First-principles data

Tl2BaTe2 (space group R-3m)
functional: HSE06+D3
volume per atom: 36.9 Å3/atom

Sr3GeO (space group R-3)
functional: r2SCAN+rVV10
volume per atom: 28.2 Å3/atom
measured: Sr3GeO (Pnma): volume 25.73 Å³/atom (diffraction)

indium aluminum nitride (InAlN2) (space group P3m1, no. 156), +0.75% uniaxial deformation along [0001]
functional: PET-OMat-S (machine-learned potential)
volume per atom: 13.3 Å3/atom

Mg2TiRh4In intermetallic (space group P4/mmm, no. 123)
functional: r²SCAN
volume per atom: 15.0 Å3/atom

W2Ti2Ge3Si5 (space group P4mm, no. 99)
functional: r2SCAN+rVV10
volume per atom: 14.2 Å3/atom

La2Pd2Al intermetallic (space group C2/c, no. 15)
functional: r²SCAN
volume per atom: 23.2 Å3/atom

HfZrFe2 intermetallic (space group Fm-3m, no. 225)
functional: r²SCAN
volume per atom: 15.8 Å3/atom

lanthanum silver indium oxide (LaAg2InO4) (space group P-3m1, no. 164)
functional: SevenNet-0 (machine-learned potential)
volume per atom: 17.7 Å3/atom

magnesium iridium silicide (Mg2IrSi) (space group P63/mmc, no. 194)
functional: r²SCAN
volume per atom: 16.6 Å3/atom

SrCa2LaIr intermetallic (space group P4/mmm, no. 123)
functional: PET-OMat-S (machine-learned potential)
volume per atom: 37.2 Å3/atom

InGaN2 (space group I-42d), -1% biaxial strain in the (001) plane
functional: r²SCAN
volume per atom: 13.3 Å3/atom

BaSrPd4 intermetallic (space group F-43m, no. 216)
functional: r²SCAN
volume per atom: 20.9 Å3/atom

Ba3Sr3Zn2In intermetallic (space group P-62m, no. 189)
functional: r²SCAN
volume per atom: 41.1 Å3/atom

Co5Ta2Si2O14 (space group P-1, no. 2)
functional: r2SCAN+U+rVV10
volume per atom: 11.8 Å3/atom

HgPb3Se2Te2 (space group Cmmm, no. 65)
functional: MACE-MPA-0 (machine-learned potential)
volume per atom: 31.7 Å3/atom

hafnium tantalum niobium germanide (Hf2TaNbGe2) (space group Immm, no. 71)
functional: GGA-PBEsol
volume per atom: 17.8 Å3/atom

BaRh12B6 (space group R-3m)
functional: r²SCAN
volume per atom: 12.8 Å3/atom

barium copper tin sulfide (BaCuSn2S4) (space group Cmcm, no. 63)
functional: r²SCAN
volume per atom: 23.6 Å3/atom

Be4Te3Se (space group I-42m, no. 121)
functional: r²SCAN
volume per atom: 21.2 Å3/atom

In3Al2AsSb4 (space group I-4m2, no. 119)
functional: r²SCAN
volume per atom: 31.3 Å3/atom

BaPd2Ga5 intermetallic (space group Immm, no. 71)
functional: r²SCAN
volume per atom: 19.8 Å3/atom

VAu3 intermetallic (space group P4/nmm, no. 129)
functional: PET-OMat-S (machine-learned potential)
volume per atom: 17.0 Å3/atom

zirconium titanium chloride (Zr2TiCl6) (space group P63/m, no. 176)
functional: r2SCAN+U+rVV10
volume per atom: 21.2 Å3/atom

V2Ag intermetallic (space group Fmmm, no. 69)
functional: HSE06
volume per atom: 14.6 Å3/atom